Computed values

We ran PET-MAD-S 1.6 (machine-learned potential) on TaNb6 (No. 139) and found that its volume is 18.2 Å³/atom. Measurements on BN2H7 (Pbcn) find a volume of 7.82 Å³/atom (95 K, diffraction). We ran r²SCAN+rVV10 on BN2H7 (Pbcn) and found that its volume is 7.3 Å³/atom. When Tl3InO3 (No. 11) is calculated with r²SCAN+rVV10, the volume is 18.7 Å³/atom. We ran r²SCAN on Hg4ZnSe4Te (No. 44) and found that its volume is 29.4 Å³/atom. When AgZnInSe3 (No. 122) is calculated with r²SCAN+rVV10, the volume is 25.7 Å³/atom. We ran HSE06 on Ca4N2Se (No. 63) (at 15 GPa) and found that its volume is 16.9 Å³/atom. We ran GGA-PBEsol on RhNiAgIn3 (No. 38) and found that its volume is 16.7 Å³/atom. When LiCaP (No. 194) is calculated with HSE06, the volume is 19.2 Å³/atom. We ran r²SCAN on Sc2Nb4Zn3C3 (No. 15) and found that its volume is 15.1 Å³/atom. We ran SevenNet-l3i5+D3(BJ) (machine-learned potential) on Al5PAsSb3 (No. 44) (at 3 GPa) and found that its volume is 24.8 Å³/atom. Measurements on BaNiF4 (Cmc21) find a volume of 14.59 Å³/atom (296 K, diffraction). When BaNiF4 (Cmc21) is calculated with HSE06+D3, the volume is 14.4 Å³/atom. We ran r²SCAN on TaNi4Pb (No. 216) and found that its volume is 13.3 Å³/atom. We ran r²SCAN+U+rVV10 on KScVCl6 (P-31c) and found that its volume is 27.1 Å³/atom. We ran r²SCAN on Zr2Rh12Si7 (No. 147) and found that its volume is 14.4 Å³/atom. When Ba3Sb2O8 (No. 166) is calculated with r²SCAN+rVV10, the volume is 17.2 Å³/atom. When Ca3Pu2TaN6 (No. 12) is calculated with r²SCAN, the volume is 14.1 Å³/atom. When HfTi3C2Se2 (No. 156) is calculated with r²SCAN, the volume is 14.1 Å³/atom. When Ba2Ca2Ag4AsP3 (No. 8) is calculated with GGA-PBEsol, the volume is 22.8 Å³/atom. When ordered Ga0.2Al0.8 (No. 166) is calculated with r²SCAN, the volume is 16.1 Å³/atom. When WTiSi2 (P21/m) is calculated with optB88-vdW, the volume is 14.7 Å³/atom. We ran rVV10 on As2OS2 (No. 36) and found that its volume is 20.4 Å³/atom. When Ti3O5(SeO3) (No. 1) is calculated with r²SCAN, the volume is 13.0 Å³/atom. We ran r²SCAN+rVV10 on CoSiTe4 (P21) and found that its volume is 26.4 Å³/atom. Measurements on unstrained Ca3SnO (Pm-3m) find a volume of 22.59 Å³/atom (diffraction). We ran GGA-PBEsol on antiperovskite Ca3SnO (-1.5% uniaxial strain along [111]) and found that its volume is 21.7 Å³/atom. We ran r²SCAN on Y2Sc5Ni3 (No. 36) and found that its volume is 21.4 Å³/atom. When Rb2CdZnP2 (No. 187) is calculated with r²SCAN+rVV10, the volume is 27.7 Å³/atom. We ran r²SCAN+U on Ba2Cu4Te4O11Cl4 (No. 2) and found that its volume is 17.9 Å³/atom. We ran r²SCAN on NbGaSi (No. 63) and found that its volume is 15.4 Å³/atom. When molybdenum(III) oxide (Mo2O3) (No. 167) is calculated with r²SCAN, the volume is 10.4 Å³/atom. Measurements on NbO2 (I41/a) find a volume of 11.69 Å³/atom (diffraction). When niobium dioxide (NbO2) (No. 205) is calculated with MS-PBEl, the volume is 10.9 Å³/atom. When PbHg2ZnS4 (No. 121) is calculated with HSE06, the volume is 26.2 Å³/atom. We ran HSE06+D3 on selenium monosulfide (SeS) (No. 1) (+3% biaxial strain in the (001) plane) and found that its volume is 30.7 Å³/atom.